Simulation summary

Within r2SCAN, Ag<sub>2</sub>PdNiO<sub>4</sub> (space group P2/m) (biaxially strained by +2% in the (001) plane) is found to have a cell parameter a of 6.244 angstrom, a length of lattice vector b of 2.932 angstrom, a lattice constant c of 6.269 angstrom, a density of 7.228 g/cm3, an average nearest-neighbor distance ⟨d<sub>NN</sub>⟩ of 1.988 angstrom and a minimum distance from Ag to its nearest neighbors of 2.096 angstrom.
Within r2SCAN+rVV10, the 119Sn Mössbauer spectrum of SrIn2SnBi2 (space group Pmc21) is found to have an isomer shift (IS) at the Sn site relative to CaSnO<sub>3</sub> or SnO<sub>2</sub> of 2.72 mm/s, a ΔE<sub>Q</sub>(Sn) of -0.55 mm/s, a principal component of the electric field gradient at the tin site of 6.64 ×10²¹ V/m² and an electric field gradient asymmetry η at the tin nucleus of 0.05.
Within PBEsol, post-perovskite MgGeO<sub>3</sub> (space group Cmcm) is found to have a theoretical direct band gap of 2.789 eV. When MgGeO3 (Pbca) is measured, the optical gap is 5.68 eV (polycrystal, 295 K, diffuse reflectance).
Within r2SCAN+rVV10, a wurtz-stannite CdAg<sub>2</sub>GeS<sub>4</sub>(010) slab is found to have a surface ionisation energy of 5.72 eV.
Within PBEsol, Ni<sub>2</sub>PdFeMn<sub>2</sub> (space group P3m1) is found to have an atomic volume of 12.2 Å3/atom.
TiAs<sub>2</sub>O<sub>7</sub> (space group P2<sub>1</sub>/c) (T/K = 300) was studied in r2SCAN, where its median mean free path (MFP) of heat-conducting phonons equals 16 nm, its κ-weighted median phonon speed equals 2.5 km s⁻¹ and its median phonon lifetime (heat-carrying modes) equals 6.4 ps.
A C interstitial defect (C<sub>i</sub>) in Co<sub>7</sub>W (space group P-6m2) was studied in r2SCAN, where its binding energy of an extra carbon atom to the host lattice equals -0.83 eV, its change in cell volume induced by one extra carbon atom equals 8.6 Å³ and its ΔM<sub>tot</sub> of the cell on adding one C atom equals 1.55 μB.
The (010) surface of Ba3SrRu2O9 (space group C2/c) (ending in half a plane of Ba2Sr2 over O, from the bulk band edges) was studied in r2SCAN, where its surface ionisation energy equals 2.99 eV.
Within HSE06 with spin-orbit coupling where it matters, at 300 K, ZrMgN<sub>2</sub> (space group I4<sub>1</sub>/amd) is found to have a HSE06 electron DOS mass of 0.38 m_0.
Within r2SCAN, CuRhSnS4 (space group Imma) (at 600 K) is found to have a lattice contribution to the thermal conductivity along a within one grain of size 100 nm of 2.4 W m-1 K-1, a lattice thermal conductivity κ<sub>L</sub> of an individual 100 nm crystallite along the b axis of 2.1 W m-1 K-1 and a κ<sub>L</sub> ∥ c (within one 100 nm grain) of 2.1 W m-1 K-1.
MoMg<sub>2</sub>Se<sub>5</sub> (space group Cmcm) (pressurized to 15 GPa) was studied in PBEsol, where its density equals 6.279 g/cm3, its average nearest-neighbor distance ⟨d<sub>NN</sub>⟩ equals 2.445 angstrom and its mean first-shell distance at the Se site equals 2.556 angstrom.
Within r2SCAN, Y<sub>6</sub>PSe<sub>5</sub> (space group C2/m) is found to have an orbital-resolved DOS at E<sub>F</sub> for Y 4d (eV⁻¹ per Y atom) of 0.67, an orbital-resolved DOS at E<sub>F</sub> for P 3p (eV⁻¹ per P atom) of 0.036 and an orbital-resolved DOS at E<sub>F</sub> for Se 4p (eV⁻¹ per Se atom) of 0.062.
ZnK₂Si₂O₆ (space group #20) was studied in r2SCAN, where its rms displacement of Si along the a axis at 298 K equals 0.090 angstrom, its root-mean-square displacement of silicon atoms along b at 298 K equals 0.082 angstrom, its rms displacement of Si along c at 298 K equals 0.073 angstrom, its rms displacement of O along the a axis at 298 K equals 0.113 angstrom, its root-mean-square displacement of oxygen atoms along b at 298 K equals 0.108 angstrom and its rms displacement of O along c at 298 K equals 0.105 angstrom.
Within r2SCAN+rVV10, PtMn<sub>2</sub>S<sub>6</sub> (space group C2/m) (T/K = 300) is found to have a median mean free path (MFP) of heat-conducting phonons of 120 nm, a κ-weighted median phonon speed of 2.7 km s⁻¹ and a median phonon lifetime (heat-carrying modes) of 41 ps.
Within r2SCAN, RuMgP (space group P4/nmm) is found to have a R at λ = 450 nm of 39 %, a R at λ = 550 nm of 42 %, a R at λ = 633 nm of 44 % and a R at λ = 650 nm of 44 %.
TaSrO<sub>2</sub>N (space group Cc) was studied in r2SCAN shifted to the HSE06 gap, where its theoretical absorption onset energy minus bandgap equals 0.19 eV, its E<sub>onset</sub> (direct absorption, α = 10/μm) equals 3.33 eV, its 589 nm absorption coefficient due to k-conserving transitions equals 0.00 per μm and its ideal solar cell efficiency η (thickness L = 0.5 μm, direct absorption) equals 12.5 %.
Ni<sub>3</sub>Zr<sub>7</sub> (space group P6<sub>3</sub>mc) was studied in r2SCAN, where its L* equals 79, its CIE a* equals 1, its CIELAB b* equals 2 and its chroma C* equals 3.
Within r2SCAN, Pb<sub>2</sub>TlKBr<sub>6</sub> (space group R3) is found to have a harmonic mean of the directional hole effective masses of 0.430 m_0.
AlZn<sub>2</sub>V (space group P4/mmm) was studied in r2SCAN, where its log-log slope of magnetic moment versus volume equals 8.79 and its B equals 103 GPa.
Within r2SCAN with HSE06 band edges, Al on the Zr site (AlZr) in Sr<sub>6</sub>CaZrB<sub>6</sub>O<sub>18</sub> (space group R-3) (remark: further charges may be stable) is found to have an emission linewidth at room temperature for electron capture by the 0 charge state of 0.82 eV.
Within r2SCAN+rVV10 with HSE06 band edges, a Te-site vacancy (VTe) in wurtzite CdTe (space group P6<sub>3</sub>mc) (defect formation energy minimized over growth conditions) is found to have an energy of defect formation with the Fermi level at the gap centre of 1.80 eV.
Within r2SCAN, SrZr4(AsO4)6 (space group R-3) is found to have an rms displacement of Sr along c at 298 K of 0.074 angstrom, a root-mean-square displacement of strontium perpendicular to the c axis at 298 K of 0.199 angstrom, an rms displacement of Zr along c at 298 K of 0.071 angstrom, a root-mean-square displacement of zirconium perpendicular to the c axis at 298 K of 0.080 angstrom, an rms displacement of As along c at 298 K of 0.088 angstrom and a root-mean-square displacement of arsenic perpendicular to the c axis at 298 K of 0.081 angstrom.
Within r2SCAN+rVV10, Ag(111) deposited on β-NaFeO2-type LiGaO<sub>2</sub>(100) is found to have an interface spacing of 2.23 angstrom.
DyKS<sub>2</sub> (space group R-3m) was studied in HSE06, where its high-frequency dielectric constant equals 4.37, its n equals 2.09, its birefringence δ equals 0.234, its sub-gap reflectivity R equals 0.125 and its clamped-ion polarisability equals 12.8 Å³ per formula unit.
AuAsS (space group Pca21) was studied in r2SCAN+D4, where its atomic volume equals 22.1 Å3/atom.
Within HSE06, ZrTeS (space group Pm) is found to have a theoretical E<sub>gap</sub> with SO coupling of 0.00 eV.
Within r2SCAN+rVV10, SnTlAsTe<sub>3</sub> (space group P2<sub>1</sub>/m) is found to have a free-carrier plasma frequency of 1.05 eV, a root-mean-square Fermi velocity of 3.37 ×10⁵ m/s, an interconnect figure of merit ρλ of 158 ×10⁻¹⁶ Ω m², a lowest Drude plasma frequency of 0.79 eV, a highest plasma frequency ω<sub>p</sub> in any direction of 1.16 eV and a product of resistivity and electron mean free path along the most favourable axis of 124 ×10⁻¹⁶ Ω m².
The Mössbauer hyperfine parameters of 121Sb in CdNaSbS<sub>3</sub> (space group C2/c) was studied in r2SCAN, where its Sb Mössbauer isomer shift with respect to InSb equals -4.21 mm/s, its Sb Mössbauer quadrupole coupling constant e²qQ equals 10.99 mm/s, its principal component of the electric field gradient at the antimony site equals -25.1 ×10²¹ V/m² and its electric field gradient asymmetry η at the antimony nucleus equals 0.32.
Au2TeI6 (space group C2/c) was studied in r2SCAN+rVV10, where its E<sub>f</sub> equals -0.04 eV atom⁻¹.
Mn<sub>2</sub>Gd<sub>2</sub>O<sub>7</sub> (space group Fd-3m) was studied in r2SCAN+U, where its Bader partial charge averaged over Gd sites equals 2.17 e, its Bader partial charge averaged over Mn sites equals 2.03 e and its Bader partial charge averaged over O sites equals -1.20 e.
Within r2SCAN with HSE06 band edges, F on the O site (FO) in SrGeO<sub>3</sub> (space group P-1) (atomic position 2i: 0.04, 0.41, 0.4) is found to have an emission FWHM at room temperature for hole capture in charge state -1 of 0.77 eV.
chalcopyrite SnZnN<sub>2</sub> (biaxially strained by +0.5% in the (001) plane) was studied in r2SCAN, where its softest optical mode frequency at q = 0 (negative if unstable) equals 142.4 1/cm.